With PBEsol+DMFT, we obtain for gamma-MoC (space group P-6m2) an electronic heat capacity coefficient γ of 1.042 mJ/(mol K²). Measurements on MoC (phase not stated) find a Sommerfeld coefficient of 4.4 mJ/(mol K²) (nearly stoichiometric, composition closest to 1:1).
With PBEsol+DMFT, we obtain for ThCr2Si2-type SmCo2P2 an electronic heat capacity coefficient γ of 34.925 mJ/(mol K²).
Calculations on TiAl2Si2 (space group P-3m1) (lattice fixed to that of ScAl2Si2) with PBEsol+DMFT yield an electronic heat capacity coefficient γ of 6.855 mJ/(mol K²).
With PBEsol+DMFT, we obtain for Nb6AlSn (space group Pm-3) an electronic heat capacity coefficient γ of 35.416 mJ/(mol K²).
Calculations on FeAlGe (space group P4/nmm) with PBEsol+DMFT yield an electronic heat capacity coefficient γ of 5.013 mJ/(mol K²).
With PBEsol+DMFT, we obtain for CoPt4Zn (space group P4/mmm) an electronic heat capacity coefficient γ of 66.36 mJ/(mol K²).
With PBEsol+DMFT, we obtain for LuNb2Al4 (space group I4/mmm) an electronic heat capacity coefficient γ of 7.483 mJ/(mol K²).
With PBEsol+DMFT, we obtain for Ni2CuSn (space group I4/mmm) ((001) biaxial strain, ε = +1%) an electronic heat capacity coefficient γ of 7.684 mJ/(mol K²).
Calculations on Ir2Co2SiGe (space group P4/nmm) (periodic 2/2 multilayer) with PBEsol+DMFT yield an electronic heat capacity coefficient γ of 26.172 mJ/(mol K²).
With PBEsol+DMFT, we obtain for VWCN (space group Amm2) an electronic heat capacity coefficient γ of 1.396 mJ/(mol K²).
With PBEsol+DMFT, we obtain for Fe2Co (space group Fd-3m) an electronic heat capacity coefficient γ of 84.18 mJ/(mol K²).
Calculations on TiAg (space group Pmma) with PBEsol+DMFT yield an electronic heat capacity coefficient γ of 14.324 mJ/(mol K²).
With PBEsol+DMFT, we obtain for CaLaPdGa (space group F-43m) an electronic heat capacity coefficient γ of 7.492 mJ/(mol K²).
With PBEsol+DMFT, we obtain for V2Ga3 (space group C2/m) an electronic heat capacity coefficient γ of 6.335 mJ/(mol K²).
Calculations on RhAl2 (space group Fm-3m) with PBEsol+DMFT yield an electronic heat capacity coefficient γ of 3.429 mJ/(mol K²).
With PBEsol+DMFT, we obtain for ZrTiNi2Ge4 (space group P4mm) an electronic heat capacity coefficient γ of 13.320 mJ/(mol K²).
Calculations on a (100) film of Zr2Co2Sn (film thickness ~11 Å, plane indexed on the ordered lattice, Ir replacing the outermost Co atoms) with PBEsol+DMFT yield an electronic heat capacity coefficient γ of 8.350 mJ/(mol K²).
Calculations on CaCo2Si2 (space group I4/mmm) with PBEsol+DMFT yield an electronic heat capacity coefficient γ of 5.525 mJ/(mol K²).
Calculations on Pd7Ga (space group Fm-3m) with PBEsol+DMFT yield an electronic heat capacity coefficient γ of 27.624 mJ/(mol K²).
Calculations on C49 TiSi2 with PBEsol+DMFT yield an electronic heat capacity coefficient γ of 1.800 mJ/(mol K²). Experiment gives TiSi2 (face-centred orthorhombic, Fddd) a Sommerfeld coefficient of 3.36 mJ/(mol K²) (single crystal, low-temperature heat capacity).
Calculations on the (11-20) face of PdAu2 (space group R-3m) (d_slab = 7.1 Å) with PBEsol+DMFT (remark: doubtful: the k-mesh, or the interpolation on it, may be too coarse) yield an electronic heat capacity coefficient γ of 2.910 mJ/(mol K²).
With PBEsol+DMFT, we obtain for the (110) face of VPtGa (space group I4mm) (d_slab = 3.9 Å) an electronic heat capacity coefficient γ of 14.019 mJ/(mol K²).
With PBEsol+DMFT, we obtain for the (110) face of NiCu4 (space group I4/m) (d_slab = 7.9 Å) an electronic heat capacity coefficient γ of 7.915 mJ/(mol K²).
Calculations on a (100) film of Zr2Ni2Sb (about 10 Å thick (on the ordered crystal's own axes)) with PBEsol+DMFT yield an electronic heat capacity coefficient γ of 7.315 mJ/(mol K²).
Calculations on IrCo5 (space group Cm) with PBEsol+DMFT yield an electronic heat capacity coefficient γ of 72.66 mJ/(mol K²).
With PBEsol+DMFT, we obtain for TaNb2Ga (space group P4/mmm) an electronic heat capacity coefficient γ of 4.760 mJ/(mol K²).
Calculations on TiAg2 (space group P6/mmm) with PBEsol+DMFT yield an electronic heat capacity coefficient γ of 7.470 mJ/(mol K²).
With PBEsol+DMFT, we obtain for Mo4HfSiN2 (space group P-6m2) an electronic heat capacity coefficient γ of 17.552 mJ/(mol K²).
Calculations on SnSiCo6Ge4 (space group P6/mmm) with PBEsol+DMFT yield an electronic heat capacity coefficient γ of 10.67 mJ/(mol K²).
Calculations on the (111) surface of Fe3As (space group Pm-3m) (4.1 Å film) with PBEsol+DMFT yield an electronic heat capacity coefficient γ of 134.96 mJ/(mol K²).
With PBEsol+DMFT, we obtain for YFe2Ge2 (space group I4/mmm) ((001) biaxial strain, ε = +2.25%) an electronic heat capacity coefficient γ of 15.645 mJ/(mol K²). In experiments on unstrained YFe2Ge2 (I4/mmm), the Sommerfeld coefficient is 100 mJ/(mol K²) (roughly).
With PBEsol+DMFT, we obtain for WMn2AlB4 (space group Pmmm) an electronic heat capacity coefficient γ of 56.304 mJ/(mol K²).